DFT results

Q: What does a dielectric-dependent hybrid + spin-orbit coupling give for the SrZr0.25Hf0.75O3–SrSnO3 heterointerface, strained to SrSnO3 (001)?
A: The hole barrier from the first layer into the second is 0.131 eV, the calculated first layer's gap is 6.240 eV and the calculated second layer's gap is 4.281 eV.

When TiTe2 (P-3m1) is measured, the band gap is 0 eV (metallic, no gap).
Task: estimate the r2SCAN+D3(BJ) result for TiTe2 in Pa-3.
Answer: calculated band gap 0.0 eV

Q: What does r2SCAN give for a (110) slab of potassium peroxide in Cmce, No. 64 (9.6-Å-thick slab)?
A: The calculated band gap is 1.9 eV.

Task: estimate the r2SCAN+rVV10 result for MgIn2Bi in P4/mmm, No. 123.
Answer: mean interband ε2 from 800 to 2500 nm 44

Task: estimate the PBEsol result for CaMg3La2Ni4 in C222 (on the lattice of CaMg3La2Pt4).
Answer: density of states within about 0.2 eV of the Fermi level 0.670 states/eV per atom

Task: estimate the optB86b-vdW result for B4P2BiSb in P-4m2, No. 115.
Answer: lowest optical phonon at the zone centre (negative if imaginary) 87.01 cm⁻¹

Q: What does r2SCAN give for Nb2VMn5B2 in P4/mbm?
A: The field gradient Vzz (Nb) is 2.96 ×10²¹ V/m², the field gradient's asymmetry (Nb) is 0.98, the quadrupole coupling size (Nb) is 22.9 MHz, the highest NQR line (Nb) is 3.50 MHz, the field gradient Vzz (V) is -1.55 ×10²¹ V/m² and the field gradient's asymmetry (V) is 0.00.

Task: estimate the HSE06 result for C15H16N4O2 in Cc, No. 9.
Answer: calculated least direct gap 4.61 eV and calculated band gap with spin-orbit coupling 4.58 eV

Q: What does r2SCAN+U give for Rb4U3PuO12 in I4/mmm, No. 139?
A: The net magnetic moment is 0.0 μB per atom.

Q: What does r2SCAN+rVV10 with HSE06 band edges give for R-3m KHoS2(0001) on P63/mmc MoSe2(0001), fit 2 (remark: 4f levels left out)?
A: The valence offset (film less substrate) is 0.730 eV and the conduction offset (film less substrate) is 2.51 eV.

Q: What does r2SCAN give for Ba3Fe3N5 in P-1, No. 2?
A: The bulk modulus is 76 GPa.

Q: What does PBEsol give for Sc2Nb2AlC3 in P63/mmc, No. 194?
A: The density is 5.13 g/cm³, the energy above competing phases is 22 meV/atom and the states at Fermi level is 0.31 per eV per atom.

As measured, unstrained FeGe (cubic B20, P213) has a saturation moment per atom of 0.5 μB.
Task: estimate the LAK result for hexagonal iron germanide in P6/mmm, No. 191 (+3% [0001] uniaxial strain).
Answer: net magnetic moment 1.2 μB per atom

Task: estimate the HSE06 result for MgCrS2 in C2/c, No. 15.
Answer: calculated band gap 1.8 eV

Q: What does r2SCAN give for YRh3 in R-3m, No. 166?
A: The shear modulus is 58.0 GPa, the Young's modulus is 157 GPa, the Poisson ratio is 0.35, the density is 9.65 g/cm³, the hydrostatic bulk modulus is 180 GPa and the universal anisotropy index is 1.4.

Task: estimate the r2SCAN result for a neutral O vacancy in Cu6ZnO8 in Fm-3m (O-rich).
Answer: unrelaxed formation energy 2.54 eV and change of net moment -0.7 μB